First-principles data

bismuth selenobromide (space group #164) by rev-vdW-DF2 -> E_form -0.56 eV/atom
VAu₂ intermetallic (space group #63) by r²SCAN -> E_form -0.17 eV/atom
Fe2P2O7 (space group P-1) by HSE -> E_form -2.15 eV/atom
MgYAuAg intermetallic (space group #216) by HSE (remark: doubtful: it includes the strain energy of another functional's geometry) -> E_form -0.56 eV/atom
lanthanum nickel germanide (La₂Ni₂Ge₃) (space group #63) by r²SCAN -> E_form -0.68 eV/atom
copper yttrium telluride (CuYTe₂) (space group #160) by LDA -> E_form -0.58 eV/atom
proustite (silver thioarsenite) by r²SCAN -> E_form -0.17 eV/atom [expt.: formation enthalpy -111.3 kJ/mol (powder, 298 K, high-temperature reaction calorimetry)]
Co₂NiAl₄ intermetallic (space group #166) by r²SCAN -> E_form -0.47 eV/atom
Nb2PtSi2 (space group Immm) by LDA -> E_form -0.77 eV/atom
tungsten hafnium molybdenum sulfide (WHfMo₂S₈) (space group #187) by r2SCAN+D3(BJ) -> E_form -1.13 eV/atom
HfTiCr₄ intermetallic (space group #216) by r²SCAN -> E_form 0.10 eV/atom
Ca₄N₂Se (space group #227) by r2SCAN+rVV10 -> E_form -1.31 eV/atom
Co28Ni (space group I-43m) by r²SCAN -> E_form 0.04 eV/atom
LaCo₂B₂C (space group #139) by r²SCAN -> E_form -0.29 eV/atom
CsZn₄P₂As (space group #123) by r2SCAN+rVV10 (remark: doubtful: it includes the strain energy of another functional's geometry) -> E_form -0.39 eV/atom
potassium rubidium zinc selenide (KRb₃Zn₂Se₄) (space group #8) by GGA-PBEsol -> E_form -1.02 eV/atom
strontium platinum zinc germanide (Sr₂Pt₃ZnGe₄) (space group #115) by HSE -> E_form -0.77 eV/atom
SrYCuSe2S (space group Cmcm) by r²SCAN -> E_form -1.86 eV/atom
potassium uranium neptunium sulfide (K₂UNpS₄) (space group #10) by r2SCAN+rVV10 -> E_form -1.86 eV/atom
PtGeTe (space group #198) by r2SCAN+rVV10 -> E_form -0.48 eV/atom
MoWS2Te2 (space group P-6m2) by PET-OMat-S (machine-learned potential) (remark: doubtful: it includes the strain energy of another functional's geometry) -> E_form -0.47 eV/atom
Au₂In intermetallic (space group #140) by HSE (remark: doubtful: it includes the strain energy of another functional's geometry) -> E_form -0.14 eV/atom
niobium palladium telluride (Nb₃Pd₇Te₂) (space group #71) by GGA-PBEsol -> E_form -0.39 eV/atom
ScZrP2 (space group P4/mmm) by r²SCAN -> E_form -1.63 eV/atom
strontium magnesium fluoride (Sr₂MgF₆) (space group #139) by r²SCAN -> E_form -4.04 eV/atom
BaZnBi₂ intermetallic (space group #139) by r²SCAN -> E_form -0.61 eV/atom
BaAgPTe₄ (space group #82) by HSE -> E_form -0.50 eV/atom
K₈I₄BrCl₃ (space group #166) by r2SCAN+rVV10 -> E_form -1.94 eV/atom
marcasite iron ditelluride (space group #58) by r2SCAN-L -> E_form -0.14 eV/atom [expt.: formation enthalpy -17.2 kcal/mol (298 K)]
Sc₄RuZnGa₂ intermetallic (space group #166) by GGA-PBEsol -> E_form -0.60 eV/atom
zirconium titanium tantalum silicide (Zr₃TiTa₄Si₄) (space group #107) by optB88-vdW (remark: doubtful: it includes the strain energy of another functional's geometry) -> E_form -0.60 eV/atom
sodium calcium plutonium bromide (NaCaPuBr₆) (space group #163) by r2SCAN+U -> E_form -2.05 eV/atom